Computed values

| formula | space group | case | functional | remark | result | experimental value |
|---|---|---|---|---|---|---|
| V3C2P | P63/mmc | - | r2SCAN | - | plasma frequency 4.47 eV; rms Fermi velocity ⟨v_F²⟩^(1/2) 3.40 ×10⁵ m/s; figure of merit ρ<sub>0λ</sub> 9.07 ×10⁻¹⁶ Ω m²; minimum plasma energy ħω_p 4.33 eV; ω<sub>p</sub>,max 4.75 eV; best-axis ρλ 8.55 ×10⁻¹⁶ Ω m² | - |
| Sc<sub>6</sub>SiTe<sub>3</sub>Se<sub>2</sub> | C2/m | - | r2SCAN | - | bare intraband plasma frequency ħω_p 3.08 eV; smallest eigenvalue of the unscreened plasma frequency tensor 2.19 eV; energy of the lowest-lying plasmon 17.21 eV; solar absorptance of an opaque sample 60 %; luminous transmittance of a 10 nm thick film 48 %; width of the hyperbolic region 0.33 eV | - |
| Fe<sub>3</sub>Pt<sub>4</sub>Ga | Pmmm | - | r²SCAN, with independent particles | - | k<sub>film</sub>(365 nm) 3.06; n<sub>film</sub>(365 nm) 2.45 | - |
| Y2Pd2B2CN | P4mm | - | r2SCAN | - | elastic stiffness constant C<sub>11</sub> 248 GPa; elastic stiffness constant C<sub>12</sub> 126 GPa; elastic stiffness constant C<sub>13</sub> 111 GPa; elastic stiffness constant C<sub>33</sub> 333 GPa; elastic stiffness constant C<sub>44</sub> 79.9 GPa; elastic stiffness constant C<sub>66</sub> 123 GPa | - |
| CsLiZnF<sub>6</sub> | P312 | cell parameters taken from CsLiHgF<sub>6</sub> | PBEsol+D3(BJ) | - | electronic density of states near the Fermi level (within about 0.2 eV) 1.391 states/eV per atom | - |
| Cs<sub>2</sub>Ag<sub>2</sub>Cl<sub>5</sub> | P4/mmm | - | r²SCAN+rVV10 | - | luminous transmittance of a 10 nm thick film 93 %; width of the hyperbolic region 1.09 eV; avg. Im ε<sub>inter</sub> for λ from 800 to 2500 nm 1.7 | - |
| Ba<sub>2</sub>ZnRhO<sub>6</sub> | Fm-3m | - | r2SCAN | - | largest spin magnetic moment in an atom-centered sphere 1.21 μ_B | - |
| CoTi<sub>3</sub>S<sub>6</sub> | P6<sub>3</sub>22 | - | HSE06 | - | calculated bandgap E<sub>g</sub> for a single spin orientation 1.26 eV | - |
| LiGeTaO<sub>5</sub> | P2<sub>1</sub>/c | - | r2SCAN | - | u<sub>rms</sub>(Li) along a at 298 K 0.144 Å; Li rms displacement from equilibrium along b, ⟨u_b²⟩^(1/2), at 298 K 0.093 Å; Li c-axis RMS displacement at 298 K 0.145 Å; u<sub>rms</sub>(Ge) along a at 298 K 0.070 Å; Ge rms displacement from equilibrium along b, ⟨u_b²⟩^(1/2), at 298 K 0.061 Å; Ge c-axis RMS displacement at 298 K 0.077 Å | - |
| Ta<sub>8</sub>Nb<sub>5</sub>(100) | P-1 | slab thickness = 10.5 Å | HSE06 | - | electronic density of states near the Fermi level (within about 0.2 eV) 0.870 states/eV per atom | - |
| BaNbO<sub>3</sub> | R-3m | - | r²SCAN+rVV10 | - | E<sub>f</sub> -2.97 eV/atom | - |
| Zr<sub>5</sub>Pb<sub>3</sub> | P6<sub>3</sub>/mcm | - | r2SCAN | - | reflectance at 450 nm 43 %; reflectance at 550 nm 52 %; reflectance at 633 nm 53 %; reflectance at 650 nm 54 % | - |
| CsYCdSe<sub>3</sub> | Cmcm | - | revPBE+D3 | - | volume per atom 30.8 Å^3/atom | volume = 30.91 Å³/atom (153 K, diffraction) |
| CdAlIO<sub>6</sub> | P-31c | - | r2SCAN | - | Cd c-axis RMS displacement at 298 K 0.073 Å; r.m.s. amplitude of thermal vibration of Cd transverse to the c-axis at T = 298 K 0.082 Å; Al c-axis RMS displacement at 298 K 0.080 Å; r.m.s. amplitude of thermal vibration of Al transverse to the c-axis at T = 298 K 0.062 Å; I c-axis RMS displacement at 298 K 0.064 Å; r.m.s. amplitude of thermal vibration of I transverse to the c-axis at T = 298 K 0.053 Å | - |
| MoCo<sub>5</sub> | Cmmm | cell parameters taken from MoPd<sub>5</sub> | r2SCAN | doubtful; without LO-TO splitting | top zone-centre optical mode 162 cm-1 | - |
| Li<sub>2</sub>Y<sub>5</sub>In<sub>9</sub> | P4/nmm | neutral point defect Vac<sub>Li</sub>, Wyckoff 4f, x = 0.75, y = 0.25, z = 0.4, lithium-rich growth conditions | r2SCAN | - | formation energy 0.77 eV | - |
| α-Si<sub>3</sub>N<sub>4</sub> | - | T = 300 K | r2SCAN | - | median mean free path of heat carriers 660 nm; median v<sub>g</sub> (heat carriers) 6.3 km s⁻¹; median phonon lifetime (heat-carrying modes) 92 ps | - |
| C<sub>4</sub>H<sub>5</sub>LiO<sub>2</sub> | C2/c | - | r²SCAN+rVV10 | - | bulk modulus divided by modulus of rigidity 1.77; v<sub>l</sub> 4.63 km s⁻¹; transverse elastic wave velocity v<sub>t</sub> 2.63 km s⁻¹; v<sub>m</sub> 2.92 km s⁻¹; Debye temperature T<sub>D</sub> 417 K; minimum lattice thermal conductivity κ<sub>min</sub> 1.3 W/m-K | - |
| In4S3 | Pnma | temperature: 900, bands: hse06, carriers: holes, doping: 19 | perturbation theory (r²SCAN) | - | high-frequency dielectric constant used as input to AMSET 8.1 | - |
| InSiO<sub>3</sub> | P-31m | - | r2SCAN | - | volume per atom 13.5 Å^3/atom | - |
| anti-CdCl2-type Cs<sub>2</sub>O | - | - | r²SCAN+rVV10 | - | electron effective mass m* 0.38 m₀ | - |
| Ba4InTaO8 | Cmmm | - | r2SCAN | - | Ta 5d PDOS per atom integrated over occupied states 2.4; band center ε_5d − E<sub>VBM</sub> of occupied Ta states -3.35 eV; O 2p PDOS per atom integrated over occupied states 5.2; band center ε_2p − E<sub>VBM</sub> of occupied O states -1.57 eV | - |
| La<sub>2</sub>Cu<sub>5</sub>Si<sub>3</sub> | Ibam | - | r2SCAN | - | wavelength at the reflectance minimum 520 nm; dip reflectivity R<sub>dip</sub> 40 % | - |
| RbNaZnBr<sub>4</sub> | P2<sub>1</sub>/m | - | r²SCAN+rVV10 | - | volume per atom 31.0 Å^3/atom | - |
| Zn<sub>2</sub>MnSe<sub>3</sub> | Cc | - | r²SCAN shifted to the HSE06 gap | - | index of refraction at 11° to the a-axis for a wavelength of 589 nm 2.60; 589 nm refractive index along an indicatrix axis inclined at 11° to b 2.60; refractive index at 589 nm approximately along c* 2.61 | - |
| HfSnPtSe<sub>5</sub>S | P1 | - | vdW-DF-cx | doubtful | orientationally averaged effective hole mass (harmonic average) 0.871 m₀ | - |
| IrSi<sub>2</sub> | Fm-3m | - | LAK | - | E<sub>f</sub> -0.48 eV/atom | - |
| Hg<sub>8</sub>Cd<sub>3</sub>TaTe<sub>8</sub>S<sub>4</sub> | Cm | - | r²SCAN+rVV10 | - | G-modulus 10 GPa; modulus of elasticity 28 GPa | - |
| K3Au3Sb2 | R-3m | Tb on Au's site, in the growth that favours it most | r²SCAN+rVV10 with HSE06 band edges | - | formation energy at the VBM for charge state +2 1.19 eV; formation energy at the VBM for charge state +1 1.72 eV; formation energy at the VBM for charge state 0 2.89 eV; formation energy at the VBM for charge state -1 4.55 eV; formation energy at the VBM for charge state -2 6.53 eV | - |
| Cu<sub>3</sub>(P<sub>2</sub>O<sub>7</sub>)<sub>2</sub> | P-1 | - | r²SCAN shifted to the HSE06 gap | - | direct optical absorption onset E<sub>onset</sub> at 10 μm⁻¹ 1.87 eV; η<sub>max</sub> of an ideal 0.5 μm thick solar cell (direct transitions only) 24.6 % | - |
| Nd<sub>2</sub>MgRuO<sub>6</sub> | P2<sub>1</sub>/c | - | r2SCAN | - | mean force-constant self-term for Nd 191 N/m; mean force-constant self-term for Mg 182 N/m; mean force-constant self-term for Ru 525 N/m; mean force-constant self-term for O 175 N/m | - |
| NiO | P-3m1 | - | r²SCAN+U | - | magnetization 0.00 T | - |